Computed values

Task: estimate the rev-vdW-DF2+SOC result for L10 NiFe in P4/mmm (+2.25% shear, axes [100] and [001]).
Answer: magnetization M 1.55 μ_B/atom
Experiment gives unstrained Fe0.5Ni0.5 (alloy, Fm-3m) a saturation moment per atom of 1.69 μB (experimental value quoted from Swartzendruber et al.).

Task: estimate the DFT (PBEsol) result for GdCdAsO in P4/nmm (-2.4% (001) biaxial strain).
Answer: magnetization M 1.75 μ_B/atom

Task: estimate the DFT (r2SCAN) result for InPS4 in I-4.
Answer: magnetization M 0.00 μ_B/atom

Task: estimate the DFT (PBEsol) result for Chevrel-phase NpMo6Se8 in R-3 (+1.5% biaxial strain in the (0001) plane).
Answer: magnetization M 0.22 μ_B/atom

Task: estimate the DFT (r2SCAN) result for Mn4Fe2PbSi in P-4m2.
Answer: magnetization M 1.93 μ_B/atom

Q: What does DFT (r2SCAN) give for Mn2C in Pnnm?
A: The magnetization M is 1.75 μ_B/atom.

Task: estimate the DFT (PBEsol) result for CrC in Fm-3m (+0.8% biaxial strain in the (110) plane).
Answer: magnetization M 0.37 μ_B/atom

Q: What does DFT (r2SCAN) give for CaLa2IrO6 in P21/m (remark: the magnetic order is undecided)?
A: The magnetization M is 0.10 μ_B/atom.

Q: What does DFT (r2SCAN) give for Hf2HgB3 in P-3m1?
A: The magnetization M is 0.00 μ_B/atom.

Task: estimate the HISS result for LaCoGe in P4/nmm (FM state).
Answer: magnetization M 0.64 μ_B/atom

Task: estimate the hybrid DFT (HSE06) result for ZnWO3 in Fddd.
Answer: magnetization M 0.00 μ_B/atom

Task: estimate the DFT (PBEsol) result for MnO in Cm (at 8 GPa) (remark: doubtful: it relaxed to a cell whose proportions differ from the given one's by over 8%).
Answer: magnetization M 0.00 μ_B/atom